First-principles data

Within r2SCAN with HSE06 band edges, Li₅ReO₆ (C2/m) (remark: only lower bounds) is found to have a p type limit above valence band of 1.60 eV and a n type limit below conduction band of -1.18 eV.

Fe₂₃O₂₅ (P-1) was studied in r2SCAN+U, where its hole mass (at 4° from a) equals 23 m_e.

HoTi₂Al (I4/mmm) was studied in DFT (r2SCAN), where its energy of formation equals -0.2 eV per atom.

BaCa (P-3m1) was studied in DFT-LDA (remark: doubtful), where its mean Fermi velocity equals 2.347 10⁵ m/s.

Within PBEsol+DMFT, Hf3FeIr2 (P4/mmm) (-1.2% biaxial strain in the (001) plane) is found to have a largest lasting moment of a d shell in the paramagnet of 0.882 μB, a largest instantaneous moment of a d shell of 1.835 μB and a mass enhancement of the quasiparticles of 1.674.

A disordered solid solution of Mo₀.₉₇₄Si₀.₀₂₆S₂ (R3m) was studied in r2SCAN+rVV10 (remark: The semilocal gap was 0.09 eV narrower at other k-points than at the end members' valleys, so the gap is too wide by about that), where its mixing energy equals 15.9 meV/atom, its interaction parameter equals 1.915 eV per shared site, its density equals 4.88 g/cm³ and its volume above Vegard's law equals -0.3 %.

Within hybrid DFT (HSE06), HfGe (Pnma) is found to have a calculated band gap with spin-orbit coupling of 0.00 eV. In the lab, it shows a band gap of 0 eV (metallic, no gap).

Zr2Sn (I4/mcm) was studied in DFT-LDA, where its lowest optical phonon at the zone centre (negative if imaginary) equals 74.01 cm⁻¹.